## cubic Nb (niobium) [Im-3m], -1.5% biaxial strain in the (001) plane
r2SCAN+SOC results
density of states within about 0.2 eV of the Fermi level: 1.437 states/eV per atom
mean Fermi velocity: 5.843 10⁵ m/s
energy relative to the unstrained cell: 6.103 meV/atom
mean in-plane stress, positive in tension: -3.697 GPa

## bcc barium, at 1.5 GPa
PBEsol results
density of states within about 0.2 eV of the Fermi level: 1.245 states/eV per atom
mean Fermi velocity: 3.984 10⁵ m/s
shear modulus (Hill average): 7.48 GPa
Young's modulus (Hill average): 18.80 GPa
elastic constant C11: 17.06 GPa
elastic constant C12: 10.82 GPa
experiment: Ba (Im-3m) at ambient pressure: shear modulus 5 GPa, Young's modulus 12.7 GPa (293 K, low reliability), C11 12.6 GPa (single crystal), C12 8 GPa (single crystal)

## Al2Li3, (10-11) surface slab, about 11 Å thick ({411} on the underlying cubic axes)
PBE+D3 results
density of states within about 0.2 eV of the Fermi level: 0.303 states/eV per atom

## trigonal Al2CuTi [P3m1]
rev-vdW-DF2 results
density of states within about 0.2 eV of the Fermi level: 0.733 states/eV per atom

## trigonal WVCN [P3m1]
PBEsol results
density of states within about 0.2 eV of the Fermi level: 0.200 states/eV per atom
mean Fermi velocity: 2.878 10⁵ m/s
shear modulus (Hill average): 270.8 GPa
Young's modulus (Hill average): 652.5 GPa
elastic constant C11: 690.4 GPa
elastic constant C12: 219.7 GPa

## hexagonal Au2Sc [P6/mmm], at 3 GPa
rSCAN results
density of states within about 0.2 eV of the Fermi level: 0.705 states/eV per atom
mean Fermi velocity: 4.493 10⁵ m/s

## hexagonal MgRu [P-6m2]
r²SCAN results
remark: doubtful
density of states within about 0.2 eV of the Fermi level: 1.012 states/eV per atom
mean Fermi velocity: 2.766 10⁵ m/s

## cubic tantalum carbide
PBE results
density of states within about 0.2 eV of the Fermi level: 0.321 states/eV per atom
mean Fermi velocity: 9.445 10⁵ m/s
Drude plasma energy (mean over directions): 8.142 eV
resistivity times mean free path, ρλ (mean over directions): 7.074 10⁻¹⁶ Ω m²
experiment: plasma energy 7.9 eV (fit to optical phase data)

## CoTe2 (cobalt ditelluride), two-dimensional structure, two layers, turned 180°, Te over Te
rev-vdW-DF2 results
density of states within about 0.2 eV of the Fermi level: 0.591 states/eV per atom

## MoSb [P-6m2]
PBEsol results
density of states within about 0.2 eV of the Fermi level: 0.478 states/eV per atom
mean Fermi velocity: 5.295 10⁵ m/s
Drude plasma energy (mean over directions): 4.441 eV
Drude plasma energy (in the basal plane): 4.291 eV
Drude plasma energy (along c): 4.726 eV
resistivity times mean free path, ρλ (mean over directions): 14.36 10⁻¹⁶ Ω m²

## β-tin [I4_1/amd], +2% biaxial strain in the (001) plane
PBEsol results
density of states within about 0.2 eV of the Fermi level: 0.487 states/eV per atom
mean Fermi velocity: 12.62 10⁵ m/s
Drude plasma energy (mean over directions): 9.147 eV
Drude plasma energy (in the basal plane): 9.457 eV
Drude plasma energy (along c): 8.492 eV
resistivity times mean free path, ρλ (mean over directions): 8.203 10⁻¹⁶ Ω m²

## WMoN [I-4m2]
PBEsol results
density of states within about 0.2 eV of the Fermi level: 0.642 states/eV per atom
Drude plasma energy (mean over directions): 5.287 eV
Drude plasma energy (in the basal plane): 5.606 eV
Drude plasma energy (along c): 4.584 eV
resistivity times mean free path, ρλ (mean over directions): 8.085 10⁻¹⁶ Ω m²
resistivity times mean free path, ρλ (in the basal plane): 7.268 10⁻¹⁶ Ω m²